hexagonal Ba₉Te₂SeC₉ (P6̄2m, hexagonal)
functional: SevenNet-l3i5 (machine-learned potential)
volume: 29.0 Å³ per atom

cubic Ru₄InSb₁₂ (Im3̄, cubic)
functional: r2SCAN
field gradient's asymmetry (Sb): 0.46
quadrupole coupling size (Sb): 265 MHz
highest NQR line (Sb): 76.6 MHz

trigonal Ni₂₅Ge₉ (P3̄, trigonal)
functional: r2SCAN
electrons per atom (filled shells, Ni 3d): 8.9
band centre from the Fermi level (filled shells, Ni 3d): -1.92 eV
electrons per atom (filled shells, Ge 4s): 1.4
band centre from the Fermi level (filled shells, Ge 4s): -10.09 eV
electrons per atom (filled shells, Ge 4p): 3.2
band centre from the Fermi level (filled shells, Ge 4p): -4.73 eV

SrCa3Po4 (Pm-3m), +1% biaxial strain in the (110) plane
functional: r2SCAN
hole mass (harmonic mean over directions): 0.288 m_e
median energy of the optical transitions: 4.769 eV
energy relative to the unstrained cell: 1.377 meV/atom
mean in-plane stress, positive in tension: 0.666 GPa

Ca5Ge3O11 (P-1), N on O's site, site 2i at 0.37 0.34 0.42, in the growth that favours it most
functional: r²SCAN with HSE06 band edges
formation energy with Fermi level at valence band top (charge +1): 3.09 eV
formation energy with Fermi level at valence band top (charge 0): 3.10 eV
formation energy with Fermi level at valence band top (charge -1): 4.70 eV

ThCr2Si2C (P4/mmm)
functional: LDA
bulk modulus: 209 GPa

monoclinic SrYScTe₄ (P2/m, monoclinic), holes
functional: HSE06 + SOC
Seebeck coefficient at 600 K (doping 1e+18 per cm³): 454 μV/K
Seebeck coefficient at 600 K (doping 1e+19 per cm³): 264 μV/K
Seebeck coefficient at 600 K (doping 1e+20 per cm³): 117 μV/K

scheelite-type DyNbO₄
functional: r2SCAN
remark: without LO-TO splitting
top optical phonon: 804 cm⁻¹

orthorhombic Ag₅Au₆Sn (Immm, orthorhombic)
functional: r2SCAN
plasma frequency: 6.84 eV
rms Fermi velocity: 10.8 ×10⁵ m/s
resistivity times mean free path: 11.7 ×10⁻¹⁶ Ω m²
lowest plasma frequency: 6.72 eV
highest plasma frequency: 6.95 eV
resistivity times mean free path along best axis: 11.0 ×10⁻¹⁶ Ω m²

monoclinic Sr₅Ga₆O₁₄ (P2₁/c, monoclinic), Dy_{Sr} defect, at (0.16, 0.09, 0.47) on a 4e lattice site
functional: r²SCAN with HSE06 band edges
unpaired electrons outside 4f shells (charge +1): 0.00
unpaired electrons outside 4f shells (charge 0): 1
unpaired electrons outside 4f shells (charge -1): 0.00

rhombohedral Sc₈GeAs₃Te₄ (R3̄m, rhombohedral)
functional: r2SCAN
colour CIELAB (L*): 66
colour CIELAB (a*): 2
colour CIELAB (b*): 1
colour CIELAB (C*): 2

tetragonal LaNiP₂ (I4̄m2, tetragonal)
functional: r2SCAN
shear modulus: 70.8 GPa
Young's modulus: 176 GPa
Poisson ratio: 0.24
density: 5.84 g/cm³
hydrostatic bulk modulus: 113 GPa
universal anisotropy index: 0.19

BaIrZn2Ge (P4/mmm)
functional: r2SCAN
unscreened plasma energy of free electrons: 3.20 eV
least unscreened plasma energy over polarisations: 3.00 eV
lowest plasmon: 12.44 eV
sunlight absorbed by an opaque piece: 60 %
daylight through a 10 nm film: 36 %
width of hyperbolic range: 0.00 eV

orthorhombic Co₅Si (Cmmm, orthorhombic), fixed Co₅Ge cell
functional: PBEsol
mean distance to the nearest neighbour: 2.440 Å
mean distance from the Si site to its 12 nearest neighbours: 2.488 Å

monoclinic NiBi₃Te (P2₁/m, monoclinic)
functional: r²SCAN+rVV10
absorption of a small sphere in water (400 to 700 nm): 11 μm²/μm³
absorption of a small sphere in water (700 to 1350 nm): 4.3 μm²/μm³

BaSnGe (P3m1)
functional: r2SCAN
shear modulus: 26.2 GPa
Young's modulus: 65.0 GPa
Poisson ratio: 0.24
density: 5.69 g/cm³
hydrostatic bulk modulus: 41.2 GPa
universal anisotropy index: 1.4

orthorhombic Sr₂Mg₅Al₅ (Pmmm, orthorhombic)
functional: r2SCAN
energy of formation: -0.12 eV per atom

tetragonal Ta₄Ge₄As₃Se (P4mm, tetragonal)
functional: r2SCAN
net moment: 0.00 μB per atom

CsMo3I3Cl4 (P-31c)
functional: r²SCAN+U+rVV10
mean Bader charge (Cs): 0.84 e
mean Bader charge (Mo): 1.04 e
mean Bader charge (I): -0.56 e
mean Bader charge (Cl): -0.57 e

Cr2ZrVO6 (P-31c)
functional: r2SCAN
shear modulus: 107 GPa
Young's modulus: 276 GPa

fluorite-type NpH₂
functional: r2SCAN
energy of formation: -0.56 eV per atom
experiment: formation enthalpy = -117.1 kJ/mol

BeCo2S4 (Fd-3m), temperature: 300
functional: HSE06
lattice thermal conductivity along c at 300 K by the Boltzmann equation in HSE06: 53.32 W/(m K)

orthorhombic Y₃ScAs₄ (Cmmm, orthorhombic)
functional: r2SCAN
interband ε2 (3 eV): 10
interband ε2 (5 eV): 8.5

tetradymite-type Bi₂Te₂Se
functional: r²SCAN+rVV10
compliances at 0 K (S11 + S12): 13.3 1/TPa
compliances at 0 K (S13): -7.37 1/TPa
compliances at 0 K (S33): 39.6 1/TPa